Calculated properties

vacancy-ordered double perovskite rubidium hexabromotellurate in Fm-3m by HSE06 => volume 37 Å³ per atom
Y3PdZn2 in P-3m1 by r2SCAN => volume 22 Å³ per atom
In4P3As in P3m1, +2.4% axial strain in the [0001] direction by PET-MAD-S 1.6 (machine-learned potential) => volume 27 Å³ per atom
AgIn5Sn in C2/c by r2SCAN => volume 26 Å³ per atom
Fe3Au in P4/mmm by r2SCAN => volume 13 Å³ per atom
SrLaGe4 in I-4m2 by r2SCAN => volume 25 Å³ per atom
Rb2WI2Br4 in I4/mmm by r2SCAN+U+rVV10 => volume 35 Å³ per atom
SnAs2S6 in R3 by r2SCAN+rVV10 => volume 24 Å³ per atom
Y2RuAl in P4/mmm by r2SCAN => volume 22 Å³ per atom
CoZn3Te4 in P-42m by HISS => volume 28 Å³ per atom
K2CaV2O7 in P-1 by r2SCAN => volume 16 Å³ per atom; vs observed: volume = 16.20 Å³/atom (298 K, diffraction)
Zr2Co3 in Immm by r2SCAN => volume 15 Å³ per atom
Na2IrF6 in P-31m, at 5 GPa by r2SCAN+rVV10 => volume 12 Å³ per atom
Sc14HfTi in Amm2 by r2SCAN => volume 24 Å³ per atom
TiPdZnAl in F-43m by r2SCAN => volume 15 Å³ per atom
Sc6TaVO2 in Fm-3m by r2SCAN+rVV10 => volume 17 Å³ per atom
CrPd12Cu3 in P4/mmm by r2SCAN => volume 14 Å³ per atom
RbNaS in P4/nmm by r2SCAN+rVV10 => volume 27 Å³ per atom; vs observed: volume = 27.78 Å³/atom (diffraction)
beta-niobium subcarbide by PBEsol => volume 14 Å³ per atom
Ca2NiLi3Ga4 in P-4m2 by r2SCAN+rVV10 => volume 19 Å³ per atom
ZrWRe2N6 in Cmcm by r2SCAN => volume 11 Å³ per atom
Rb2TaSBr5 in I4mm by PBEsol => volume 31 Å³ per atom
Ba6Ti5OS15 in C2221 by r2SCAN => volume 24 Å³ per atom
BiVCl6 in R-3 by PBEsol => volume 24 Å³ per atom